DFT results

When FeSi-type PdGa is calculated with r2SCAN meta-GGA, the volume is 14.8 A^3/atom. As measured, it has a volume of 14.68 Å³/atom (295 K, diffraction).
When B2 WMo (space group Pm-3m) is calculated with DFT (PBEsol), the volume is 15.5 A^3/atom.
When fcc Ir (space group Fm$\bar{3}$m, cubic) is calculated with DFT (PBE), the volume is 14.5 A^3/atom. When it is measured, the volume is 14.15 Å³/atom (diffraction).
When Cs2GeIF5 (space group P-6) is calculated with r2SCAN meta-GGA, the volume is 27.8 A^3/atom.
When ZrPtGe (space group F$\bar{4}$3m, cubic) (under an applied pressure of 6 GPa) is calculated with SCAN, the volume is 18.4 A^3/atom. When ZrPtGe (Pnma) at ambient pressure is measured, the volume is 16.91 Å³/atom (295 K, diffraction).
We ran r2SCAN meta-GGA on Li$_{4}$SrP$_{2}$ (space group R$\bar{3}$m, rhombohedral) and found that its volume is 17.8 A^3/atom.
When U$_{3}$Be$_{2}$ (space group P6/mmm, hexagonal) is calculated with r2SCAN meta-GGA, the volume is 15.3 A^3/atom.
When Y$_{3}$S$_{2}$F$_{2}$ (space group R$\bar{3}$m, rhombohedral) is calculated with r2SCAN+rVV10, the volume is 17.8 A^3/atom.
When tungsten bronze K$_{2}$LaNb$_{5}$O$_{15}$ is calculated with r2SCAN meta-GGA, the volume is 13.6 A^3/atom.
We ran DFT (PBEsol) on body-centered cubic Li (biaxial ε$_{∥}$ = -1.6%, (001) plane) and found that its volume is 20.2 A^3/atom. When unstrained Li (Im-3m) is measured, the volume is 21.05 Å³/atom (20 K, diffraction).
We ran r2SCAN meta-GGA on Ba2ReO4 (space group I4/mmm) and found that its volume is 15.6 A^3/atom.
When Pt$_{7}$ThO$_{16}$ (space group P$\bar{1}$, triclinic) is calculated with r2SCAN meta-GGA, the volume is 11.5 A^3/atom.
When LiMoON (space group P6$_{3}$mc, hexagonal) is calculated with DFT (PBE), the volume is 9.4 A^3/atom.
We ran DFT (PBEsol) on Ca4AuIn3 (space group Im-3m) and found that its volume is 26.1 A^3/atom.
We ran r2SCAN meta-GGA on Th$_{3}$ScPb$_{3}$Bi (space group R3m, rhombohedral) and found that its volume is 32.4 A^3/atom.
When fluorite CdF2 (space group Fm-3m) (+2.4% biaxial strain in the (001) plane) is calculated with DFT (PBEsol), the volume is 13.3 A^3/atom. In experiments on unstrained CdF2 (Fm-3m), the volume is 13.03 Å³/atom (diffraction).
We ran DFT (PBE) on Ba5Te4S (space group R-3m) and found that its volume is 41.7 A^3/atom.
When PON (space group Ima2, orthorhombic) is calculated with r2SCAN meta-GGA, the volume is 13.3 A^3/atom.
We ran r2SCAN meta-GGA on RaZr4S8 (space group P2/m) and found that its volume is 28.0 A^3/atom.
When LiNbO3-type LiUO$_{3}$ is calculated with r2SCAN meta-GGA, the volume is 12.8 A^3/atom.
When KGaMo$_{2}$O$_{8}$ (space group P$\bar{3}$, trigonal) is calculated with r2SCAN meta-GGA, the volume is 16.0 A^3/atom.
When La2Co2O3Se2 (space group I4/mmm) is calculated with r2SCAN meta-GGA, the volume is 17.0 A^3/atom. Experiment gives it a volume of 16.73 Å³/atom (10 K, diffraction).
When CaZn$_{2}$As$_{2}$ (space group P$\bar{3}$m1, trigonal) is calculated with DFT-LDA, the volume is 19.7 A^3/atom. When it is measured, the volume is 21.03 Å³/atom (diffraction).
When K3Mn2CoP3 (space group Pmmn) is calculated with r2SCAN meta-GGA, the volume is 21.9 A^3/atom.